Simulation summary

Compound, Symmetry, System, Method, Remark, Result, expt.
P6_3/mmc AuSn(10-11) on a P4/nmm BaHfN2(001) substrate, -, -, r2SCAN+rVV10, -, shortest distance across 2.02 Å, -
Fm-3m TiN(100) on a Pnma Tl2BeF4(001) substrate, -, -, r2SCAN+rVV10, this method failed a lab check: work of separation, work of separation 0.606 J/m², -
Ba3AlSn2, Pnma, 119Sn Mössbauer spectrum, DFT (r2SCAN), -, mean isomer shift against CaSnO3 or SnO2 1.94 mm/s, -
ZrS2, Cmc2_1, -, HSE06+D3(BJ), -, calculated band gap 1.49 eV, "ZrS2 (1T octahedral layered, P-3m1): band gap 1.68 eV"
Ba3SrNb2O9, P6_3/m, -, hybrid DFT (HSE06), -, volume 16.5 Å³/atom, volume 16.36 Å³/atom (diffraction)
YScAg4, C2/m, -, SevenNet-0 (machine-learned potential), -, lowest optical phonon at the zone centre (negative if imaginary) 69.32 cm⁻¹, -
YTi2InC, P4/mmm, -, DFT (r2SCAN), -, density of states within about 0.2 eV of the Fermi level 0.804 states/eV per atom, -
La3Ir2PtZn3, P-62m, -, DFT (r2SCAN), -, states at the Fermi level 0.52 per eV per atom, -
C12H20N2O2, C2/c, -, r2SCAN+rVV10 shifted to the HSE06 gap, -, onset of direct absorption at 1 per μm 4.70 eV; calculated onset above band gap 1.37 eV; onset of direct absorption at 10 per μm 6.09 eV; direct absorption at 589 nm 0.00 per μm; efficiency of an ideal solar cell 0.5 μm thick by direct absorption 0.0 %, -
ZrVGe, P4/nmm, -, DFT (r2SCAN), -, volume 16.8 Å³/atom, -
Sr2BiInO6, P21/c, -, DFT (r2SCAN), -, mean longitudinal polar phonon 52 meV, -
NdOBr, P4/nmm, conduction-band electrons, r2SCAN + spin-orbit coupling, -, Seebeck coefficient at 600 K (doping 1e+18 per cm³) -765 μV/K; Seebeck coefficient at 600 K (doping 1e+19 per cm³) -567 μV/K; Seebeck coefficient at 600 K (doping 1e+20 per cm³) -369 μV/K; Seebeck coefficient at 600 K (doping 1e+21 per cm³) -182 μV/K, -
Nb2Ni3S8, Pbam, -, DFT (r2SCAN), -, bulk modulus 36 GPa, -
Au2InGe, Pmmn, -, DFT (r2SCAN), -, nearest neighbours (Au–Ge) 2.67 Å; nearest neighbours (Au–In) 2.85 Å, -
Ba3SrTi4O12, I4mm, -, DFT (r2SCAN), -, energy above hull 6 meV/atom; cohesive energy 6.45 eV/atom; density 5.77 g/cm³, -
LiCuMnCl4, Imma, -, hybrid DFT (HSE06), -, calculated least direct gap 3.94 eV, -